crystal & symmetry & case & functional & remark & result & experiment \\
\hline
barium strontium zinc germanide (BaSrZnGe) & F-43m, no. 216 & - & r2SCAN & - & energy above hull 128 meV/atom; cohesive energy 2.73 eV/atom; states at Fermi level 0.06 per eV per atom; unenhanced Sommerfeld coefficient 0.56 mJ/(mol K²); density 4.88 g/cm³ & - \\
Sn4AsTe2S & P2/m & - & r2SCAN+rVV10 & - & energy above hull 59 meV/atom; cohesive energy 3.36 eV/atom; states at Fermi level 0.33 per eV per atom; unenhanced Sommerfeld coefficient 6.32 mJ/(mol K²); density 6.36 g/cm³; formation energy with spin-orbit coupling -0.226 eV/atom & - \\
YB2C2 & I4/mcm, no. 140 & - & r2SCAN & - & lowest optical phonon at the zone centre (negative if imaginary) 162.0 cm⁻¹; mean linear thermal expansion coefficient at 300 K 5.911 10⁻⁶/K; mean Grüneisen parameter at 300 K 1.234; heat capacity at constant pressure at 300 K 71.75 J/(mol K); entropy at 298.15 K 61.35 J/(mol K) & - \\
MgIn5 & C2/m & - & r2SCAN & - & cohesive energy 2.32 eV/atom; states at Fermi level 0.38 per eV per atom; unenhanced Sommerfeld coefficient 5.40 mJ/(mol K²); density 6.60 g/cm³ & - \\
L21 Co2FeIn & - & - & r2SCAN & - & energy above hull 150 meV/atom; cohesive energy 4.09 eV/atom; states at Fermi level 0.60 per eV per atom; unenhanced Sommerfeld coefficient 5.68 mJ/(mol K²); density 9.14 g/cm³ & - \\
Ta2Pd3S8 & Pbam & - & r2SCAN & - & isochoric heat capacity (50 K) 60 J/(mol K); isochoric heat capacity (100 K) 147 J/(mol K); isochoric heat capacity (200 K) 250 J/(mol K); isochoric heat capacity (298 K) 286 J/(mol K); isochoric heat capacity (600 K) 315 J/(mol K); isochoric heat capacity (1000 K) 321 J/(mol K) & - \\
beta-manganese(II) selenide (MnSe) & - & - & r2SCAN & - & isochoric heat capacity (50 K) 17.8 J/(mol K); isochoric heat capacity (100 K) 33.4 J/(mol K); isochoric heat capacity (200 K) 44.4 J/(mol K); isochoric heat capacity (298 K) 47.4 J/(mol K); isochoric heat capacity (600 K) 49.2 J/(mol K); isochoric heat capacity (1000 K) 49.6 J/(mol K) & MnSe (Fm-3m): heat capacity = 51 J/(mol K) (298.15 K, evaluated compilation) \\
barium copper gold silicide (Ba2CuAu6Si) & R-3m, no. 166 & - & r2SCAN & - & energy above hull 33 meV/atom; cohesive energy 3.85 eV/atom; states at Fermi level 0.44 per eV per atom; unenhanced Sommerfeld coefficient 10.3 mJ/(mol K²); density 10.98 g/cm³; formation energy with spin-orbit coupling -0.533 eV/atom & - \\
cobalt tin arsenide (Co5SnAs2) & Immm, no. 71 & - & PBEsol+DMFT & - & electronic heat capacity coefficient γ 31.024 mJ/(mol K²) & - \\
olivine-type lithium lutetium silicate (LiLuSiO4) & - & - & r2SCAN & - & vibrational entropy (50 K) 8.4 J/(mol K); vibrational entropy (100 K) 31.5 J/(mol K); vibrational entropy (200 K) 82.6 J/(mol K); vibrational entropy (298 K) 126.7 J/(mol K); vibrational entropy (600 K) 226.1 J/(mol K); vibrational entropy (1000 K) 309.4 J/(mol K) & - \\
ordered Ba0.5Sr0.5 & P-6m2, no. 187 & - & r2SCAN & - & energy above hull 0.0 meV/atom; cohesive energy 1.95 eV/atom; states at Fermi level 0.53 per eV per atom; unenhanced Sommerfeld coefficient 1.24 mJ/(mol K²); density 3.03 g/cm³ & - \\
a-Co-Fe-B (36 at.% Fe and 12 at.% B, balance Co) & - & - & r2SCAN & a learned potential made the glass & vibrational entropy at 300 K 3.26 k_B per atom; zero-point energy 43.2 meV/atom & - \\
intermetallic NbIr & P2_1/m, no. 11 & - & PBEsol+DMFT & - & electronic heat capacity coefficient γ 3.204 mJ/(mol K²) & - \\
GaAlP2 & R3m & - & PET-OMAD-S (machine-learned potential) & - & lowest optical phonon at the zone centre (negative if imaginary) 66.02 cm⁻¹; mean linear thermal expansion coefficient at 300 K 4.738 10⁻⁶/K; thermal expansion coefficient across the c axis at 300 K 3.972 10⁻⁶/K; thermal expansion coefficient along the c axis at 300 K 6.270 10⁻⁶/K; mean Grüneisen parameter at 300 K 0.607; heat capacity at constant pressure at 300 K 85.92 J/(mol K) & - \\
barium silicide (Ba3Si) & Pnma, no. 62 & - & r2SCAN+rVV10 & - & energy above hull 77 meV/atom; cohesive energy 3.15 eV/atom; states at Fermi level 0.43 per eV per atom; unenhanced Sommerfeld coefficient 4.04 mJ/(mol K²); density 4.15 g/cm³ & - \\
Zr2AgAl & P4/mmm & - & r2SCAN & - & energy above hull 59 meV/atom; cohesive energy 4.74 eV/atom; states at Fermi level 0.86 per eV per atom; unenhanced Sommerfeld coefficient 8.12 mJ/(mol K²); density 6.80 g/cm³ & - \\
Sc6AuZn3 & P21/m & - & r2SCAN & - & energy above hull 71 meV/atom; cohesive energy 3.60 eV/atom; states at Fermi level 0.62 per eV per atom; unenhanced Sommerfeld coefficient 14.7 mJ/(mol K²); density 5.48 g/cm³; formation energy with spin-orbit coupling -0.408 eV/atom & - \\
francium zinc fluoride (Fr3Zn2F8) & R-3m, no. 166 & - & r2SCAN & - & energy above hull 84 meV/atom; states at Fermi level 0.74 per eV per atom; unenhanced Sommerfeld coefficient 22.5 mJ/(mol K²); density 5.63 g/cm³; formation energy with spin-orbit coupling -2.518 eV/atom & - \\
strontium cobalt phosphide (SrCo3P2) & C2/m, no. 12 & - & r2SCAN & - & energy above hull 100 meV/atom; cohesive energy 4.40 eV/atom; states at Fermi level 0.36 per eV per atom; unenhanced Sommerfeld coefficient 5.04 mJ/(mol K²); density 6.02 g/cm³ & - \\
Cu9In4 alloyed with Zn at 7 of 36 Cu positions and Sb at 3 of 16 In positions & - & - & r2SCAN & it fails the test of stability & volume change on forming from the elements -8.02 %; heat of formation 0.0222 eV/atom; energy above competing phases 0.10 eV/atom & - \\
palladium bismuth antimonide (Pd5BiSb) & P4/mmm, no. 123 & - & r2SCAN & - & energy above hull 46 meV/atom; cohesive energy 3.93 eV/atom; states at Fermi level 0.69 per eV per atom; unenhanced Sommerfeld coefficient 11.48 mJ/(mol K²); density 11.3 g/cm³; formation energy with spin-orbit coupling -0.279 eV/atom & - \\
samarium cobalt germanide (Sm3Co2Ge4) & C2/m, no. 12 & - & r2SCAN & - & energy above hull 27 meV/atom; states at Fermi level 0.46 per eV per atom; unenhanced Sommerfeld coefficient 9.81 mJ/(mol K²); density 8.04 g/cm³; net moment without 4f moments 0.00 μB per formula unit & - \\
strontium nickel tin nitride (Sr2Ni2Sn2N) & C2/m, no. 12 & (010) surface plane, 4.2 Å slab & PBEsol+DMFT & - & electronic heat capacity coefficient γ 18.641 mJ/(mol K²) & - \\
intermetallic NbNi7Pt4 & P-1, no. 2 & - & r2SCAN & - & energy above hull 84 meV/atom; cohesive energy 5.34 eV/atom; states at Fermi level 0.86 per eV per atom; unenhanced Sommerfeld coefficient 24.2 mJ/(mol K²); density 13.85 g/cm³; formation energy with spin-orbit coupling -0.188 eV/atom & - \\
intermetallic Mo3CrRh6 & P2_1/m, no. 11 & - & r2SCAN & - & energy above hull 34 meV/atom; cohesive energy 5.50 eV/atom; states at Fermi level 0.68 per eV per atom; unenhanced Sommerfeld coefficient 16.0 mJ/(mol K²); density 11.28 g/cm³ & - \\
potassium magnesium antimonide (KMgSb) & P4/nmm, no. 129 & - & PBEsol & - & lowest optical phonon at the zone centre (negative if imaginary) 75.61 cm⁻¹; mean linear thermal expansion coefficient at 300 K 21.97 10⁻⁶/K; thermal expansion coefficient across the c axis at 300 K 21.40 10⁻⁶/K; thermal expansion coefficient along the c axis at 300 K 23.12 10⁻⁶/K; mean Grüneisen parameter at 300 K 1.255; heat capacity at constant pressure at 300 K 73.59 J/(mol K) & - \\
intermetallic Zr2RhAu6 & C2/m, no. 12 & - & r2SCAN & - & energy above hull 58 meV/atom; cohesive energy 4.63 eV/atom; states at Fermi level 0.37 per eV per atom; unenhanced Sommerfeld coefficient 7.92 mJ/(mol K²); density 15.2 g/cm³; formation energy with spin-orbit coupling -0.502 eV/atom & - \\
intermetallic CaPd2Sn & Pmmn, no. 59 & - & r2SCAN & - & energy above hull 21 meV/atom; cohesive energy 4.13 eV/atom; states at Fermi level 0.38 per eV per atom; unenhanced Sommerfeld coefficient 3.56 mJ/(mol K²); density 7.26 g/cm³; formation energy with spin-orbit coupling -0.741 eV/atom & - \\
a-Fe-Co-B (18 at.% Co and 12 at.% B, balance Fe) & - & - & r2SCAN & a learned potential made the glass & vibrational entropy at 300 K 3.19 k_B per atom; zero-point energy 44.1 meV/atom & - \\
intermetallic CrNi2Pd9 & P4/mmm, no. 123 & - & r2SCAN & - & energy above hull 45 meV/atom; cohesive energy 4.17 eV/atom; states at Fermi level 1.47 per eV per atom; unenhanced Sommerfeld coefficient 41.5 mJ/(mol K²); density 10.94 g/cm³ & - \\
monoclinic Nb6C5 & C2/m & - & r2SCAN & - & isochoric heat capacity (50 K) 20 J/(mol K); isochoric heat capacity (100 K) 79 J/(mol K); isochoric heat capacity (200 K) 157 J/(mol K); isochoric heat capacity (298 K) 202 J/(mol K); isochoric heat capacity (600 K) 252 J/(mol K); isochoric heat capacity (1000 K) 266 J/(mol K) & - \\
intermetallic Mg6PdAg5 & P2/m, no. 10 & - & r2SCAN & - & energy above hull 1 meV/atom; cohesive energy 2.69 eV/atom; states at Fermi level 0.29 per eV per atom; unenhanced Sommerfeld coefficient 8.3 mJ/(mol K²); density 6.21 g/cm³ & - \\